Simulation summary

Formula & Space group & System & Theory & Remark & Result & measured \\
\hline
MgHfWO$_6$ & P4$_2$nm, tetragonal & T/K = 300 & r²SCAN & - & lattice contribution to the thermal conductivity along a within one grain of size 100 nm 4.4 W/mK; intragranular κ$_{lat}$ along the b axis (grain size 100 nm) 4.4 W/mK; lattice thermal conductivity κ$_L$ of an individual 100 nm crystallite along the c axis 3.3 W/mK & - \\
ordered Hf$_{0.8}$Zr$_{0.2}$C(110) surface & I4/m, tetragonal & 15.5-Å-thick slab & r²SCAN & - & mean NN distance 2.233 Å; slab thickness between the outermost nuclei 14.43 Å; shortest nearest-neighbor distance 2.085 Å & - \\
SrIn2I4 & C2/m & - & HSE06 & - & computed minimum vertical gap between the valence and conduction bands 2.98 eV; computed band gap including spin-orbit coupling 2.72 eV; computed minimum vertical band gap in the presence of SOC 2.91 eV & - \\
La2ScZrAs4 & P2/m & - & r²SCAN & - & average QTAIM atomic volume of La 22.2 Å³; average QTAIM atomic volume of Sc 11.7 Å³; average QTAIM atomic volume of Zr 15.2 Å³; average QTAIM atomic volume of As 31.3 Å³ & - \\
Sc$_2$Mn$_3$RhSi$_4$ & P-4m2, tetragonal & - & r²SCAN & - & electric field gradient V$_{zz}$ at Sc -1.33 ×10²¹ V/m²; EFG asymmetry (Sc) 0.15; Sc NQCC (absolute value) 7.10 MHz; highest zero-field quadrupole resonance frequency of the Sc nuclei 1.52 MHz; electric field gradient V$_{zz}$ at Rh 4.06 ×10²¹ V/m²; EFG asymmetry (Rh) 0.00 & - \\
Tl$_2$AgCo$_3$F$_{12}$ & R-3m, rhombohedral & - & r2SCAN+U & - & electric field gradient V$_{zz}$ at Tl -5.51 ×10²¹ V/m²; EFG asymmetry (Tl) 0.05; electric field gradient V$_{zz}$ at Ag 5.85 ×10²¹ V/m²; EFG asymmetry (Ag) 0.01; electric field gradient V$_{zz}$ at Co 15.9 ×10²¹ V/m²; EFG asymmetry (Co) 0.06 & - \\
V2RuGe & Ama2 & - & r²SCAN & - & crystallographic density D$_x$ 8.62 g/cm³; energy above the convex hull of competing phases 14 meV atom⁻¹; cohesion energy 5.31 eV per atom; DOS(E$_F$) 0.56 per eV per atom & - \\
KAgBr6 & P-1 & - & r2SCAN+rVV10 & - & n-type DOS effective mass 2.8 m_0; N$_C$ (300 K) 1.2e+20 cm^-3; energy separation between the two lowest conduction bands 1.24 eV; hole effective mass m$_p$* 1.2 m_0; m$_{dh}$* 2.8 m_0; effective density of states in the valence band at 300 K 1.2e+20 cm^-3 & - \\
CoAl$_6$Ge$_2$ & P-62m, hexagonal & P-62m-ordered, unlike-pair fraction 50% & PBEsol & - & mean density of states in a window of roughly ±0.4 eV centred on E$_F$ 0.269 states/eV per atom & - \\
HoSe$_2$ & P4/nmm, tetragonal & - & r²SCAN & - & stiffness coefficient c$_{11}$ 140 GPa; stiffness coefficient c$_{12}$ 73.6 GPa; stiffness coefficient c$_{13}$ 43.8 GPa; stiffness coefficient c$_{33}$ 162 GPa; stiffness coefficient c$_{44}$ 40.4 GPa; stiffness coefficient c$_{66}$ 30.9 GPa & - \\
CaMg$_2$PdPt & Cmcm, orthorhombic & - & r²SCAN & - & cell parameter a 5.895 Å; cell parameter along the b axis 11.86 Å; cell parameter along the c axis 5.895 Å; crystallographic density D$_x$ 6.289 g/cm³; mean NN distance 2.752 Å & - \\
ordered MgFe$_5$As$_{1.5}$P$_{0.5}$ & C2, monoclinic & - & PBEsol+DMFT & - & largest long-lived d-shell local moment in the paramagnetic state 2.016 Bohr magnetons; largest instantaneous d-shell magnetic moment 2.405 Bohr magnetons & - \\
Y6Sb3As2Te & C2/m & - & r2SCAN+rVV10 & - & electric field gradient V$_{zz}$ at As -1.13 ×10²¹ V/m²; EFG asymmetry (As) 0.44; As NQCC (absolute value) 8.49 MHz; highest zero-field quadrupole resonance frequency of the As nuclei 4.38 MHz; electric field gradient V$_{zz}$ at Te -2.94 ×10²¹ V/m²; EFG asymmetry (Te) 0.58 & - \\
RuGa$_2$ & Fddd, orthorhombic & - & r²SCAN & - & crystallographic density D$_x$ 9.51 g/cm³; energy above the convex hull of competing phases -66 meV atom⁻¹; cohesion energy 4.43 eV per atom & - \\
cesium copper tribromide(011) surface & C222$_1$, orthorhombic & outermost layer a half layer of Br, subsurface CuBr & r2SCAN+rVV10 & - & shift of the outer Br atoms toward the vacuum, relative to the slab midplane 0.17 Å & - \\
CdGa$_2$Se$_2$S$_2$ & C2, monoclinic & - & r2SCAN+rVV10 & - & hydrogenic donor binding energy 34.6 meV; donor Bohr radius 22.4 Å; ε$_{static}$ (point-charge screening) 9.3 & - \\
Rh$_3$Pt$_5$ & Cmmm, orthorhombic & - & r²SCAN & - & average partial charge on rhodium by Bader partitioning 0.23 e; average partial charge on platinum by Bader partitioning -0.14 e & - \\
cubic perovskite rubidium magnesium fluoride & Pm-3m, cubic & - & r²SCAN & - & stiffness coefficient c$_{11}$ 135 GPa; stiffness coefficient c$_{12}$ 47.7 GPa; stiffness coefficient c$_{44}$ 54.3 GPa & - \\
Pd6GaGe & I-42m & - & r²SCAN & - & average imaginary part of the interband relative permittivity (800–2500 nm) 38 & - \\
MnAu$_{12}$Zn$_3$ & P-6m2, hexagonal & - & r²SCAN & - & nearest-neighbour Au–Au distance 2.82 Å; d$_{NN}$(Au–Zn) 2.85 Å; d$_{NN}$(Mn–Au) 2.87 Å & - \\
cubic boron arsenide & F-43m, cubic & Ge$_\text{B}$ center, growth conditions most conducive to defect formation & r2SCAN with HSE06 band edges & further charges may be stable & formation energy at the VBM for charge state +1 1.22 eV; formation energy at the VBM for charge state 0 3.00 eV & - \\
silver(I,III) oxide & P2$_1$/c, monoclinic & - & r2SCAN + SOC & The undoped crystal's own electrons and holes change the coefficient by 10 μV/K or more up to 10¹⁹ per cm³ at 300 K, up to 10²⁰ at 600 K and up to 10²¹ at 900 K, and the second set's often at heavier doping and lower temperature too. Those values, of which some even have their sign reversed, hang on the gap, and on giving electrons and holes the same relaxation time. r2SCAN usually makes a gap too narrow. HSE06 gives these bands a gap of 0.84 eV & intrinsic thermopower along the most conductive direction at 300 K -371 uV/K; intrinsic thermopower along the most conductive direction at 600 K -227 uV/K; intrinsic thermopower along the most conductive direction at 900 K -164 uV/K; intrinsic Seebeck coefficient along the second most conductive axis at 300 K 49 uV/K; intrinsic Seebeck coefficient along the second most conductive axis at 600 K 55 uV/K; intrinsic Seebeck coefficient along the second most conductive axis at 900 K 46 uV/K & - \\
AgMnO4 & P21/c & W on Mn's site & r2SCAN with HSE06 band edges & - & acceptor ionization energy (0/−) 0.16 eV; E$_c$ − ε(0/−) 1.28 eV & - \\
Sc3Au11 & Immm & - & r²SCAN & - & bulk resistivity times mean free path along the axis where the product is largest 18.3 ×10⁻¹⁶ Ω m² & - \\
BaVN$_2$ & Cmce, orthorhombic & - & r²SCAN & - & V NQCC (absolute value) 7.53 MHz; highest zero-field quadrupole resonance frequency of the V nuclei 1.49 MHz & - \\
Ca$_2$Cu$_3$Ga & P6$_3$/mmc, hexagonal & - & r²SCAN & - & computed band gap 0.0 eV & - \\
P-3m1 PdTe2(0001) on R-3m RbErS2(0001) & - & - & r2SCAN+rVV10 with HSE06 band edges & this method failed a lab check: a barrier's change between two metals on one substrate; 4f levels left out & Φ$_{Bn}$ 2.89 eV; Φ$_{Bp}$ 0.27 eV & - \\
LaY$_3$S$_6$ & P2$_1$/m, monoclinic & - & r²SCAN & - & La 5d orbital occupancy per atom 1.7; La 4f orbital occupancy per atom 0.2; VBM-referenced center of mass of the occupied La 4f partial DOS -1.65 eV; Y 4d orbital occupancy per atom 1.7; S 3p orbital occupancy per atom 4.8; VBM-referenced center of mass of the occupied S 3p partial DOS -2.11 eV & - \\
USiS & P4/nmm, tetragonal & +2.4% biaxial strain in (001), no Poisson relaxation & TM & - & magnetic moment per atom 0.6 μB/atom & - \\
Ba$_3$CrO$_6$ & Cmc2$_1$, orthorhombic & free holes & r2SCAN + SOC & The undoped crystal's own electrons and holes change the coefficient by 10 μV/K or more up to 10¹⁸ per cm³ at 600 K and up to 10¹⁹ at 900 K, and the second set's often at heavier doping and lower temperature too. Those values hang on the gap, and on giving electrons and holes the same relaxation time. r2SCAN usually makes a gap too narrow. HSE06 gives these bands a gap of 1.86 eV & peak relaxation-time-normalized power factor at 300 K 10 ×10¹⁰ W/(m K² s); peak relaxation-time-normalized power factor at 600 K 12 ×10¹⁰ W/(m K² s); peak relaxation-time-normalized power factor at 900 K 13 ×10¹⁰ W/(m K² s) & - \\
copper selenophosphate & Pmn2$_1$, orthorhombic & - & r²SCAN & - & V/N 20 Å3/atom & volume = 20.45 Å³/atom (diffraction) \\
La2IrPd3Sn4 & P-4m2 & - & r²SCAN & - & bulk resistivity times mean free path along the axis where the product is largest 33.6 ×10⁻¹⁶ Ω m² & - \\